Compound & Space group & System & Method & Result & measured \\
\hline
brookite-type TiO₂(001) with a Na(110) overlayer & - & - & r2SCAN+rVV10 & interfacial distance 1.51 Å & - \\
CsRbAl2Br8 & R-3 & - & HSE06 hybrid DFT & calculated band-gap energy 5.69 eV & - \\
tetragonal SrSi₂ & - & - & r2SCAN meta-GGA & average volume per atom 22.8 Å^3/atom & volume 22.63 Å³/atom (diffraction) \\
Th3Ge2 & P4/mbm & - & r2SCAN meta-GGA & mean on-site interatomic force constant (IFC) for Th 109 N/m; mean on-site interatomic force constant (IFC) for Ge 98 N/m & - \\
CuFe2(AsO4)2(OH)2 & P-1 & - & r2SCAN+U & zz component of the H electric-field-gradient tensor in its principal axis system 3.80 ×10²¹ V/m²; ηQ(H) 0.01; unsigned quadrupole coupling constant (QCC) of H 0.263 MHz; max. NQR freq. (H) 0.198 MHz; zz component of the As electric-field-gradient tensor in its principal axis system 2.99 ×10²¹ V/m²; ηQ(As) 0.74 & - \\
ordered Zr₀.₅Hf₀.₅S₁.₇₅Se₀.₂₅ & Cm & under 2 GPa pressure & CAM-B3LYP & calculated smallest valence-to-conduction band gap at the same k-point 3.602 eV & - \\
gamma-MoC & - & neutral V_Mo, Mo-rich & r2SCAN meta-GGA & E_f (unrelaxed) 6.93 eV; total magnetic moment change ΔM 0.0 Bohr magnetons & - \\
NbK₂O₂F₃ & Pnma & - & r2SCAN meta-GGA & energy above the ground-state hull 0.0 meV per atom; cohesive energy (E_coh) 5.16 eV/atom; ρ_calc 3.36 g cm⁻³ & - \\
Cmcm TiSi₂(010)/P4/mmm TiAl(110) junction & - & - & r2SCAN+rVV10 & W_sep 3.39 J/m^2; shortest interatomic distance across the interface 2.50 Å; contact potential 1.10 eV & - \\
P2/c ZnWO₄(110)/Cmc2₁ BaZnF₄(010) junction, coincidence cell 2 & - & - & r2SCAN+rVV10 & W_sep 0.489 J/m^2; shortest interatomic distance across the interface 2.11 Å; interface dipole 0.757 eV & - \\
MgTe & F4̄3m & - & r2SCAN meta-GGA & temperature derivative of the valence band maximum energy at 300 K without thermal expansion 0.48 meV/K; shift of the valence band top due to zero-point vibrations in a fixed cell 70 meV; electron–phonon renormalisation of the valence band maximum at 300 K with fixed lattice parameters 180 meV & - \\
SnAgZr & P6̄2m & - & DFT (PBEsol) & min. optical phonon freq. at Γ (imag. as negative) -50.00 cm⁻¹ & - \\
ZnAuCaSr & Amm2 & - & PET-OMAD-S (machine-learned potential) & average volume per atom 27.1 Å^3/atom & - \\
rock-salt MgS & Fm-3m & at 600 K & r2SCAN meta-GGA & heat-carrier mean free path (median) 7.5 nm; median heat-carrier speed 4.1 km s⁻¹; median τph (heat carriers) 2.0 ps & - \\
ordered Mg₀.₅Zn₀.₅Se₀.₅S₀.₅ & R3m & free carriers (electrons) & r2SCAN + spin-orbit coupling & S (300 K, doping 1e+18 cm⁻³) -277 uV/K; S (300 K, doping 1e+19 cm⁻³) -109 uV/K; S (300 K, doping 1e+20 cm⁻³) -28 uV/K & - \\
PbBa₃Te₄ & Pmmm & - & r2SCAN+rVV10 & energy above the ground-state hull 29 meV per atom; cohesive energy (E_coh) 4.15 eV/atom; ρ_calc 5.72 g cm⁻³; DFT+SOC formation energy -1.648 eV/atom & - \\
AgCd2GaS4 & Pmn21 & - & DFT-LDA & ΔEf -0.58 eV/atom & - \\
4H SiC(112̄0) on a Pna2₁ ZnSiN₂(010) substrate & - & - & r2SCAN+rVV10 with HSE06 band edges & valence band discontinuity ΔEv (positive if higher in SiC) 1.63 eV; conduction band discontinuity ΔEc (positive if higher in SiC) -0.108 eV & - \\
TlYP2S6 & P21 & - & r2SCAN meta-GGA & band gap pressure coefficient -194 meV/GPa; calculated band gap volume deformation potential 4.42 eV; calculated rate of change of the minimum vertical gap with the natural logarithm of volume 3.90 eV; B 22.7 GPa & - \\
Ca2MgSbAs & Cmc21 & - & HSE06 hybrid DFT & electronic dielectric constant 8.28; index of refraction (n) 2.88; birefringence δ 0.018; normal-incidence reflectance below the band gap 0.235; high-frequency polarizability α∞ 23.3 Å³ per formula unit & - \\
Ru₃Ta₂Ge & P4/mmm & - & r2SCAN meta-GGA & ρλ along the worst axis 33.2 ×10⁻¹⁶ Ω m² & - \\
ZnAg₃F₆ & P2₁/c & - & HSE06 hybrid DFT & electronic dielectric constant 3.19; index of refraction (n) 1.79; birefringence δ 0.201; normal-incidence reflectance below the band gap 0.080; high-frequency polarizability α∞ 13.7 Å³ per formula unit & - \\
Zn₃Rh₁₂Cr & P4/mmm & - & r2SCAN meta-GGA & net spin moment 0.09 Bohr magnetons per atom & - \\
YCI & C2/m & - & r2SCAN+D4 & bulk modulus B 27 GPa & bulk modulus 37 GPa (layered monoclinic C2/m, 300 K, neutron powder diffraction under pressure) \\
I4/mcm TiSb₂(112)/Fm3̄m Cu(111) junction, coincidence cell 2 & - & - & r2SCAN+rVV10 & W_sep 2.07 J/m^2; shortest interatomic distance across the interface 2.44 Å; contact potential -0.398 eV & - \\
HgBaK₂Cl₆ & R3 & - & r2SCAN+rVV10 & energy above the ground-state hull 91 meV per atom; cohesive energy (E_coh) 3.27 eV/atom; ρ_calc 3.28 g cm⁻³; DFT+SOC formation energy -2.001 eV/atom & - \\
cubic spinel Zn₂GeO₄ & Fd3̄m & - & r2SCAN meta-GGA & rigidity modulus 74.9 GPa; Young's modulus 199 GPa; lateral contraction ratio ν 0.33; ρ_calc 6.15 g cm⁻³; B 195 GPa; universal anisotropy index A^U 0.35 & Zn2GeO4 (R-3): bulk modulus 117.8 GPa (powder, 295 K, synchrotron X-ray diffraction in a diamond anvil cell); Zn2GeO4 (hexagonal, R-3): density 4.82 g/cm³ \\
SnDy₂S₅ & Pbam & - & r2SCAN meta-GGA & mean on-site interatomic force constant (IFC) for Dy 119 N/m; mean on-site interatomic force constant (IFC) for Sn 172 N/m; mean on-site interatomic force constant (IFC) for S 119 N/m & - \\
BiLaCaTe & R3m & free carriers (electrons) & HSE06 + spin-orbit coupling & maximum power factor per unit relaxation time (PF/τ) at 300 K 9.9 ×10¹⁰ W/(m K² s); maximum power factor per unit relaxation time (PF/τ) at 600 K 26 ×10¹⁰ W/(m K² s); maximum power factor per unit relaxation time (PF/τ) at 900 K 46 ×10¹⁰ W/(m K² s) & - \\
Sn2GeBr6 & P-3m1 & 119Sn Mössbauer spectrum & r2SCAN+rVV10 & tin isomer shift referenced to SnO₂ or CaSnO₃ 4.27 mm/s; quadrupole splitting (QS) at the Sn site -0.07 mm/s; zz component of the Sn electric-field-gradient tensor in its principal axis system 0.85 ×10²¹ V/m²; ηQ(Sn) 0.00 & - \\
Cd(BH4)2 & P42nm & - & r2SCAN meta-GGA & average volume per atom 9.5 Å^3/atom & - \\
ordered LaIn₀.₅Ga₀.₅ & P4/mmm & - & r2SCAN meta-GGA & rigidity modulus 24.3 GPa; Young's modulus 63.3 GPa; lateral contraction ratio ν 0.30; ρ_calc 6.65 g cm⁻³; B 53.2 GPa; universal anisotropy index A^U 2.1 & - \\